Computed values

We ran DFT (r2SCAN) on LiO2 in Immm and found that its V$_{zz}$(Li) is -0.07 ×10²¹ V/m², its Li quadrupolar asymmetry parameter η$_Q$ is 0.66, its magnitude of the Li quadrupole coupling constant is 0.072 MHz, its highest NQR transition frequency for Li is 0.039 MHz, its V$_{zz}$(O) is 22.3 ×10²¹ V/m² and its O quadrupolar asymmetry parameter η$_Q$ is 0.87.
We ran DFT (r2SCAN) on Mo5B3 in I4/mcm and found that its mean imaginary part of the interband dielectric function from 800 to 2500 nm is 57.
We ran r2SCAN+D3(BJ) on SrRhF$_6$(11$\bar{2}$0) in R$\bar{3}$m, #166 (10.8 Å film) and found that its surface IP is 7.79 eV.
When the cubic MgAu (100)/pyrite-type RuTe$_2$ (100) contact is calculated with r2SCAN+rVV10 with HSE06 band edges (remark: this method failed a lab check: a barrier's change between two metals on one substrate), the Φ$_{Bn}$ is -0.320 eV and the Φ$_{Bp}$ is 1.02 eV.
We ran DFT (r2SCAN) on InSiO3 in P-31m and found that its bulk elastic modulus is 133 GPa.
When Al$_6$B in Cmcm, #63 is calculated with DFT (r2SCAN), the V/N is 14.7 Å^3/atom.
When Sr₄IrBi in C2/c, monoclinic is calculated with DFT (r2SCAN), the net magnetization is 0.04 Bohr magnetons per atom.
We ran a learned potential, on slabs that it relaxed and DFT didn't on ZnSnAsP in I2$_1$2$_1$2$_1$, #24 and found that its area-weighted surface energy of the Wulff shape (MLIP-relaxed slabs, no DFT relaxation) is 0.93 J/m², its Wulff area fraction of the main facet family from slabs relaxed with a machine-learning potential but not with DFT is 18 %, its equilibrium crystal shape (ECS) flatness (slabs relaxed by ML potential, not DFT) is 1.01, its equilibrium crystal shape (ECS) elongation from MLFF-relaxed slabs without DFT relaxation is 1.01 and its Wulff particle sphericity Ψ (surface slabs relaxed by a machine-learning force field, not DFT) is 0.96.
When the (110) surface of MnNb2O6 in Pbcn is calculated with DFT (r2SCAN), the E$_{surf}$ is 1.01 J/m².
When IrO$_2$ in P4$_2$/mnm, #136 is calculated with DFT (r2SCAN), the ρλ along the c-axis is 16.03 10⁻¹⁶ Ω m².
We ran Boltzmann equation in r2SCAN on stannite CuZn$_2$InSe$_4$ and found that its relative coherence contribution to the lattice thermal conductivity at 300 K (BTE, r2SCAN) is 1.75 %, its ratio of κ$_L$ in the most conductive direction to that in the least conductive at 300 K (Boltzmann transport, r²SCAN) is 1.00, its minimum over directions of the lattice thermal conductivity κ$_l$ at 300 K from r2SCAN Boltzmann transport is 8.23 W m⁻¹ K⁻¹, its average relative linewidth ⟨Γ/ω⟩ at 300 K from the r2SCAN phonon Boltzmann equation is 1.82 % and its direction-averaged lattice contribution to the thermal conductivity at 300 K from Boltzmann transport theory at the r2SCAN level is 8.24 W m⁻¹ K⁻¹.
We ran r2SCAN+D3(BJ) on CuSbF$_6$ in R$\bar{3}$, #148 and found that its density ρ is 4.584 g cm⁻³, its nearest-neighbor distance averaged over all atoms is 1.960 Å, its lattice parameter a is 5.116 Å, its cell length c is 14.35 Å and its shortest Cu–X distance (X any atom) is 2.103 Å. Experimentally, it has a = 5.304, c = 14.53 Å (single crystal, single-crystal XRD).